What is the electron affinity of radon? It is zero or negative, since the atom doesn't bind an extra electron.

For barium, the electron affinity is 0.14 eV.

The electron affinity of the tungsten atom is 0.82 eV.

The element chlorine has an electron affinity of 3.61 eV.